Within r²SCAN, the (2 0 -1) surface of Al2Ca6O in C2/m (terminated by 2 Ca, with Al beneath) is found to have a surface relaxation Δz of the outer Ca atoms (relative to the slab center, outward positive) of -0.16 Å.

Within HSE06, the V_Si–O_i pair in beta-Si3N4 (remark: v_Si–O_i(0) can rearrange into a lower defect; v_Si–O_i can rearrange into a lower defect; v_Si can rearrange into a lower defect) is found to have an Eb ((V_Si-O_i)^{0} formed from V_Si^{0} + O_i^{0}, > 0 is attractive) of 2.57 eV.

The V_Sb defect in ordered In0.5Al0.5Sb in P-4m2 (defect formation energy minimized over growth conditions) was studied in r2SCAN+rVV10 with HSE06 band edges (remark: further charges may be stable), where its ΔEf(q = -3) with the Fermi energy at the VBM equals 5.38 eV.

ilmenite NiTiO3 in R-3 (-1.5% uniaxial strain along [0001]) was studied in HSE06 (remark: not the ground state), where its lowest Γ-point phonon frequency excluding acoustic modes (imaginary reported as negative) equals 194.9 cm-1.

As measured, FeCu3S4 (idaite) has a density of 4.2 g/cm³ (specific gravity). FeCu3S4 in P-43m was studied in r²SCAN, where its shear modulus equals 23.2 GPa, its Young modulus equals 59.1 GPa, its Poisson's coefficient ν equals 0.27, its D_calc equals 4.12 g/cm^3, its B equals 43.8 GPa and its universal anisotropy index A^U equals 0.11.

Within r²SCAN, V6Ti2LaSr7O24 in R-3m (remark: the magnetic order is undecided) is found to have a maximum local moment m_max of 0.91 μ_B, a saturation magnetization of 0.18 T, a modulus of the electron spin polarization P(EF) of 100 % and an energy by which FM order is favored over the best competing order of 2 meV per magnetic atom.

Sr3Pd3Al2 in Pnma was studied in r²SCAN, where its (ρλ)_max (worst transport axis) equals 57.0 ×10⁻¹⁶ Ω m².

amorphous Si81La10B9 oxynitride with 77% N was studied in r2SCAN+rVV10 (remark: a learned potential made the glass), where its specific heat capacity in the harmonic approximation at 100 K equals 0.174 J/g·K, its specific heat capacity in the harmonic approximation at 150 K equals 0.298 J/g·K, its specific heat capacity in the harmonic approximation at 200 K equals 0.411 J/g·K, its specific heat capacity in the harmonic approximation at 250 K equals 0.509 J/g·K, its specific heat capacity in the harmonic approximation at 300 K equals 0.593 J/g·K and its specific heat capacity in the harmonic approximation at 400 K equals 0.719 J/g·K.

Within r2SCAN+SOC, Hf4TaSe10 in P-1 is found to have an electronic density of states near the Fermi level (within about 0.4 eV) of 0.266 states/eV per atom.

Within OFR2, ordered Hg0.75Zn0.25Se0.5Te0.5 in Amm2 is found to have a volume of 30.0 Å3/atom.

Within r²SCAN, Ga2In2NSb3 in P3m1 (applied [11-20]–[0001] shear of +1.2%) is found to have a calculated energy band gap of 0.00 eV.

Within HSE06, TcAgSr2O6 in P21/c is found to have a calculated smallest direct gap of 1.36 eV and a calculated band gap with SOC of 1.34 eV.

Within BEEF-vdW, Ru2Si in P-62m is found to have an electronic density of states near the Fermi level (within about 0.2 eV) of 0.800 states/eV per atom.

Os2Gd in P63/mmc was studied in r²SCAN, where its minimum Os–Os interatomic distance equals 2.58 Å and its first-neighbor distance r(Gd–Os) equals 3.11 Å.

As measured, unstrained CrSi2 (P6222) has a thermal conductivity of 10.9 W/(m K) (300 K), a thermal conductivity of 10.5 W/(m K) (single crystal, in the basal plane, 300 K, less the electrons' part) and a thermal conductivity of 14.5 W/(m K) (single crystal, along c, 300 K, less the electrons' part). C40 CrSi2 in P6222 (-0.5% biaxial strain in the (0001) plane) was studied in PBEsol, where its lowest Γ-point phonon frequency excluding acoustic modes (imaginary reported as negative) equals 206.5 cm-1, its Tr(κL)/3 at 300 K equals 26.86 W/m·K, its κL perpendicular to c at 300 K equals 24.79 W/m·K, its c-axis component of the lattice thermal conductivity tensor at 300 K equals 31.00 W/m·K and its mean phonon thermal conductivity κph at 300 K, excluding phonon-isotope scattering equals 28.52 W/m·K.

Within r2SCAN+U, Ti4Ba3O9 in C2 is found to have a stiffness matrix element C11 of 221 GPa, a stiffness matrix element C12 of 104 GPa, a stiffness matrix element C13 of 57.6 GPa, a stiffness matrix element C22 of 236 GPa, a stiffness matrix element C23 of 71.8 GPa and a stiffness matrix element C33 of 270 GPa.